{"compound": "Bi5SbSe3Te6", "system": "sheet", "method": "mTASK", "remark": "doubtful", "EA [eV]": 4.04}
{"compound": "tetragonal TaCrPt2 intermetallic", "space_group": "P4/mmm", "method": "r2SCAN", "σ_abs/V for a small spherical nanoparticle in water at λ = 400–700 nm [μm²/μm³]": 9.5, "σ_abs/V for a small spherical nanoparticle in water at λ = 700–1350 nm [μm²/μm³]": 4.9}
{"compound": "triclinic KC2O4N5·2H2O", "space_group": "P1", "method": "HSE06", "theoretical band gap [eV]": 3.82}
{"compound": "monoclinic TaW2 intermetallic", "space_group": "C2/m", "method": "r2SCAN", "real part of the relative permittivity at 633 nm": -1.8, "absorptive part ε2 of the complex permittivity for 633 nm light": 23}
{"compound": "monoclinic Y3Au2Sn4 intermetallic", "space_group": "C2/m", "method": "r2SCAN", "remark": "metallic, and in good metals electrons carry most of the heat", "Pugh's ductility index (B/G)": 2.31, "P-wave velocity VP [km s⁻¹]": 3.60, "transverse elastic wave velocity vt [km s⁻¹]": 1.88, "average elastic wave velocity vm [km s⁻¹]": 2.11, "Debye temperature (ΘD) [K]": 213, "glass limit of κ_lat [W/m·K]": 0.47}
{"compound": "tetragonal thallium gallium selenide TlGaSe2", "space_group": "I4/mcm", "method": "r2SCAN+rVV10", "bulk modulus K [GPa]": 35}
{"compound": "Cu2SnTe4", "space_group": "I-42m", "method": "r2SCAN+rVV10", "CIELAB lightness": 55, "CIE 1976 a* coordinate": 3, "CIELAB yellow-blue coordinate b*": -11, "CIELAB chroma C*": 12}
{"compound": "cubic TaNiCu4 intermetallic", "space_group": "F-43m", "method": "MS1", "mean atomic volume [A^3/atom]": 12.1}
{"compound": "monoclinic YMg3Pt intermetallic", "space_group": "P2_1/m", "method": "r2SCAN", "single-crystal elastic constant C46 [GPa]": 5.5}
{"compound": "monoclinic GeAs", "method": "HSE06", "theoretical lowest direct band-gap energy E_dir [eV]": 0.908, "observed": "band gap 0.8 eV (monoclinic layered, single crystal, 77 K, scanning tunnelling spectroscopy)"}
{"compound": "orthorhombic Y5Sn2Bi2 intermetallic", "space_group": "Cmce", "method": "r2SCAN+rVV10", "remark": "metallic, and in good metals electrons carry most of the heat", "Pugh's ductility index (B/G)": 1.89, "P-wave velocity VP [km s⁻¹]": 3.89, "transverse elastic wave velocity vt [km s⁻¹]": 2.17, "average elastic wave velocity vm [km s⁻¹]": 2.41, "Debye temperature (ΘD) [K]": 234, "glass limit of κ_lat [W/m·K]": 0.49}
{"compound": "monoclinic Pd3Ag7 intermetallic", "space_group": "C2/m", "method": "r2SCAN", "single-crystal elastic constant C46 [GPa]": 8.3}
{"compound": "cubic TaAl7 intermetallic", "space_group": "Fm-3m", "method": "r2SCAN", "σ_abs/V for a small spherical nanoparticle in water at λ = 400–700 nm [μm²/μm³]": 12, "σ_abs/V for a small spherical nanoparticle in water at λ = 700–1350 nm [μm²/μm³]": 1.9}
{"compound": "trigonal calcium indium gallium fluoride CaInGaF6", "space_group": "P312", "method": "r2SCAN", "maximum thickness-shear electromechanical coupling coefficient k² [%]": 34.8, "max. e31,f (clamped film) [C/m2]": 1.09, "maximum harvesting FOM (e31,f)²/(ε_0ε_r) [GPa]": 11.9}
{"compound": "tetragonal Pd2CuIn intermetallic", "space_group": "I4/mmm", "method": "r2SCAN", "E_f [eV per atom]": -0.44}
{"compound": "cubic magnesium nickel carbide MgNi3C", "space_group": "Pm-3m", "method": "r2SCAN+D3", "Ni spin moment [Bohr magnetons]": 0.17}
{"compound": "monoclinic C2H6N2O", "space_group": "P2_1/c", "method": "r2SCAN+rVV10", "E_f [eV per atom]": -0.43}
{"compound": "hexagonal cerium rhenium hydride CeReH9", "space_group": "P6_3/mmc", "method": "r2SCAN", "interband contribution to ε2 at 3 eV": 0.22, "interband contribution to ε2 at 5 eV": 4.4}
{"compound": "orthorhombic barium zirconium titanium oxide Ba3ZrTi2O9", "space_group": "Pmm2", "system": "at 3 GPa", "method": "r2SCAN", "lattice parameter along the a axis [Å]": 4.056, "lattice constant b [Å]": 12.04, "c-axis length [Å]": 4.117, "density [g/cm3]": 6.134, "mean nearest-neighbour distance [Å]": 2.119}
{"compound": "orthorhombic TlVO(SO4)2", "space_group": "P2_12_12_1", "system": "Cl incorporated on the O sublattice (Cl_O), site 4a at 0.21 0.23 0.62", "method": "r2SCAN with HSE06 band edges", "remark": "further charges may be stable", "ZPL position for hole capture by a center of charge 0 [eV]": 1.70, "relaxation energy E_rel (hole capture, initial charge 0) [eV]": 0.73, "avg. phonon energy (h⁺ capture at q = 0) [meV]": 87, "crossing-point barrier for nonradiative multiphonon hole capture by the center in charge state 0 [eV]": 0.32, "peak photon energy emitted if hole capture by the 0 charge state is radiative [eV]": 0.97, "emission bandwidth at 300 K for hole capture by a center of charge 0 [eV]": 0.61}
{"compound": "Zn4B6O12S", "space_group": "I-43m", "method": "r2SCAN", "four-phonon contribution to the total scattering rate of heat-carrying phonons at 300 K (BTE, r2SCAN) [%]": 6.2}
{"compound": "delafossite ScCuO2", "space_group": "R-3m", "system": "Rh substituting for Sc, 1 in 7", "method": "PBEsol", "substitution energy [eV]": 7.22}
{"compound": "tetragonal strontium niobium oxide Sr3Nb2O7 (103)", "space_group": "I4/mmm", "method": "r2SCAN", "work function Φ [eV]": 2.78}
{"compound": "rutile GeO2", "space_group": "P4_2/mnm", "system": "at 300 K", "method": "r2SCAN", "κph [W/m·K]": 47, "phonon thermal conductivity of the isotopically pure crystal [W/m·K]": 49, "κ_lat (grain size 100 nm) [W/m·K]": 26, "phononic thermal diffusivity [mm²/s]": 16, "ρc_v [MJ/(m³ K)]": 3.01, "anharmonic linewidth/frequency (heat-capacity-weighted, %)": 0.86, "observed": "GeO2 (P42/mnm): thermal conductivity 52.9 W/(m K) (film, 1100 nm, along c, 300 K, time-domain thermoreflectance)"}
{"compound": "triclinic Ta2OTe4Br10", "space_group": "P-1", "method": "HSE06", "theoretical minimum direct band gap [eV]": 1.46, "theoretical band gap including spin-orbit coupling [eV]": 1.35, "theoretical Eg^dir (with SOC) [eV]": 1.50}
{"compound": "monoclinic WMo2S2Se4", "space_group": "Cm", "method": "optB88-vdW", "mean atomic volume [A^3/atom]": 20.4}
{"compound": "vacancy-ordered double perovskite Cs2ZrCl6(110) with a cubic LaAlO3(110) overlayer", "method": "r2SCAN+rVV10 with HSE06 band edges", "valence band offset Ev(film) − Ev(substrate) [eV]": 1.22, "conduction band offset Ec(film) − Ec(substrate) [eV]": 1.16}
{"compound": "hexagonal ZrPd2Zn3 intermetallic", "space_group": "P6/mmm", "method": "r2SCAN", "mean Bader effective charge QB of Zr [e]": 1.63, "mean Bader effective charge QB of Pd [e]": -0.90, "mean Bader effective charge QB of Zn [e]": 0.06}
{"compound": "monoclinic La6Rh2Sn intermetallic", "space_group": "C2/m", "method": "r2SCAN", "5s orbital population per Sn atom (occupied states)": 1.4, "centroid of the occupied Sn 5s PDOS (EF = 0) [eV]": -7.06, "5p orbital population per Sn atom (occupied states)": 2.9, "centroid of the occupied Sn 5p PDOS (EF = 0) [eV]": -1.74}
{"compound": "trigonal copper osmium fluoride CuOsF6", "space_group": "P-31c", "method": "r2SCAN+U", "mean atomic volume [A^3/atom]": 12.9}
{"compound": "monoclinic CsH5I2O6F4", "space_group": "P2_1/c", "method": "r2SCAN", "bulk modulus K [GPa]": 19}
{"compound": "orthorhombic potassium sodium niobium oxide KNaNb2O6", "space_group": "Pmma", "system": "2 + 2 superlattice", "method": "SevenNet-0 (machine-learned potential)", "E_f [eV per atom]": -2.45}